DFT results

Crystal, Space group, measured, Functional, Remark, Bulk over shear modulus, Longitudinal sound speed [km/s], Transverse sound speed [km/s], Mean sound speed [km/s], Debye temperature [K], Minimum lattice thermal conductivity [W/(m K)]
MnTeS2, P2/m, -, r²SCAN+rVV10, "metallic, and in good metals electrons carry most of the heat", 1.62, 3.27, 1.90, 2.11, 220, 0.48
HgSnAs2, I-42d, -, r²SCAN+rVV10, -, 2.30, 3.64, 1.91, 2.13, 209, 0.45
YSc2HfAs4, P2/m, -, r2SCAN meta-GGA, "metallic, and in good metals electrons carry most of the heat", 1.47, 5.40, 3.22, 3.57, 384, 0.86
Sr2ZnGe2O7, P-421m, -, r2SCAN meta-GGA, -, 2.25, 5.43, 2.87, 3.21, 389, 1.0
SrLaPd2, P2_1/m, -, r2SCAN meta-GGA, "metallic, and in good metals electrons carry most of the heat", 2.72, 3.38, 1.68, 1.88, 188, 0.42
TaMn2FeC, P4/mmm, -, r2SCAN meta-GGA, "metallic, and in good metals electrons carry most of the heat", 1.55, 6.21, 3.66, 4.06, 540, 1.5
Sr8Pd2Pt, C2/m, -, r2SCAN meta-GGA, "metallic, and in good metals electrons carry most of the heat", 2.09, 3.03, 1.64, 1.83, 159, 0.30
YbPtAl, Pnma, -, r2SCAN meta-GGA, "metallic, and in good metals electrons carry most of the heat", 2.88, 3.70, 1.80, 2.03, 225, 0.56
Ti4FeCo5, P4/mmm, -, r2SCAN meta-GGA, "metallic, and in good metals electrons carry most of the heat", 1.73, 6.53, 3.73, 4.14, 525, 1.4
Ba2MnO3, C2/c, -, r²SCAN+U, -, 2.10, 4.58, 2.48, 2.76, 315, 0.78
Ba(BrO3)2·H2O, C2/c, -, r2SCAN meta-GGA, -, 2.63, 3.66, 1.84, 2.06, 252, 0.69
Y2MgSe3, I4/mmm, -, r2SCAN meta-GGA, "metallic, and in good metals electrons carry most of the heat", 1.64, 5.13, 2.97, 3.30, 345, 0.76
Ag2FeScO4, P-3m1, -, r²SCAN+U, -, 3.59, 5.68, 2.56, 2.89, 364, 1.1
cotunnite HfO2, Pnma, "HfO2 (P21/c): Debye temperature = 484 K (polycrystal, from elastic constants, from sonic-resonance elastic moduli)", r2SCAN meta-GGA, -, 2.41, 5.76, 2.98, 3.34, 463, 1.4
Sc3ZrN3, I-43m, -, r2SCAN meta-GGA, "metallic, and in good metals electrons carry most of the heat", 1.44, 8.17, 4.91, 5.43, 681, 1.8
V6AuSi, Pm-3, -, r2SCAN meta-GGA, "metallic, and in good metals electrons carry most of the heat", 2.00, 6.48, 3.55, 3.96, 494, 1.3
Re3S4Br, P2_1/c, -, r2SCAN meta-GGA, -, 1.20, 2.52, 1.59, 1.75, 180, 0.38
BaAu4Al8Si, P4mm, -, r2SCAN meta-GGA, "metallic, and in good metals electrons carry most of the heat", 1.96, 4.75, 2.62, 2.92, 324, 0.77
Zr6OS, R-3, -, r2SCAN meta-GGA, "metallic, and in good metals electrons carry most of the heat", 2.47, 5.51, 2.82, 3.16, 347, 0.85
Rh2Pt3, I4/mmm, -, r2SCAN meta-GGA, "metallic, and in good metals electrons carry most of the heat", 2.52, 4.74, 2.41, 2.70, 328, 0.89
Ba8As5Te, I-4, -, r²SCAN+rVV10, "metallic, and in good metals electrons carry most of the heat", 1.90, 3.30, 1.83, 2.04, 185, 0.36
Sc3RuZn2, P4/mmm, -, r2SCAN meta-GGA, "metallic, and in good metals electrons carry most of the heat", 1.85, 5.44, 3.05, 3.39, 387, 0.94
TaFe6P4, P-6m2, -, r2SCAN meta-GGA, "metallic, and in good metals electrons carry most of the heat", 1.59, 5.89, 3.45, 3.82, 502, 1.4
YZrCu4, P4/mmm, -, r2SCAN meta-GGA, "metallic, and in good metals electrons carry most of the heat", 2.74, 4.71, 2.33, 2.62, 308, 0.81